First-principles data

| crystal | symmetry | case | functional | remark | result | experiment |
|---|---|---|---|---|---|---|
| tetragonal ScMgPd<sub>2</sub> | P4/mmm, No. 123 | - | r2SCAN | - | resistivity at 300 K (a) 9.0 μΩ cm; resistivity at 300 K (c) 7.9 μΩ cm | - |
| monoclinic Ge<sub>3</sub>Si<sub>3</sub>N<sub>8</sub> | C2, No. 5 | constrained to the Sn<sub>3</sub>Si<sub>3</sub>N<sub>8</sub> lattice | GW (G0W0 from r²SCAN) | - | calculated smallest direct gap 3.006 eV | - |
| RbNa2MoF6 | Pnnm | - | HSE06 | - | sizes of the largest moments within atomic spheres (Mo) 1.71 μB | - |
| orthorhombic HfTe<sub>5</sub> (hafnium pentatelluride) | Cmcm, No. 63 | +1.5% strain applied along the [001] axis | rev-vdW-DF2 | - | calculated band gap 0.00 eV | unstrained HfTe5 (Cmcm): band gap 0.01 eV (single crystal, 4.2 K, magneto-infrared Landau level spectroscopy) |
| tetragonal PrFe<sub>4</sub>B<sub>4</sub> | P4<sub>2</sub>/n, No. 86 | spin-paired calculation | r2SCAN | - | formation energy -0.22 eV per atom | - |
| CsHg | P-1 | (001) surface, ending in Hg over Cs | r2SCAN | - | tensile surface stress averaged over directions 0.1 N/m | - |
| (0001) hexagonal Nd<sub>3</sub>CuSnS<sub>7</sub> surface | P6<sub>3</sub>, No. 173 | a half layer of S termination above S and, on the other side, a half layer of S termination above Cu | r2SCAN | - | mean surface energy 0.72 J/m²; mean tensile surface stress averaged over directions 0.7 N/m | - |
| ThCs2Br4F2 | C2/m | - | r²SCAN+rVV10 | - | mean Bader basin volume (Cs) 38.4 Å³; mean Bader basin volume (Th) 20.4 Å³; mean Bader basin volume (Br) 40.8 Å³; mean Bader basin volume (F) 19.6 Å³ | - |
| 1T-TaSe<sub>2</sub>–1L ZrNCl interface | - | - | r²SCAN+rVV10 | - | unrelaxed work of separation 0.242 J/m²; spacing 3.33 Å; work function of the contact 4.84 eV | - |
| tetragonal Ag<sub>2</sub>MgSiSe<sub>4</sub> | I-42m, No. 121 | - | r²SCAN+SOC | - | undoped Seebeck coefficient (900 K) -531 μV/K | - |
| delafossite copper tantalum nitride | R-3m, No. 166 | - | HSE06 | - | calculated least direct gap 1.74 eV; calculated band gap with spin-orbit coupling 1.43 eV | optical gap 1.5 eV (powder, diffuse reflectance) |
| CaB5O7F3 | Cmc21 | - | r2SCAN | signs depend on the cell's orientation | piezoelectric strain coefficient (d15) 1.1 pC/N; piezoelectric strain coefficient (d24) -0.8 pC/N; piezoelectric strain coefficient (d31) -0.8 pC/N; piezoelectric strain coefficient (d32) 1.1 pC/N; piezoelectric strain coefficient (d33) 5.1 pC/N | - |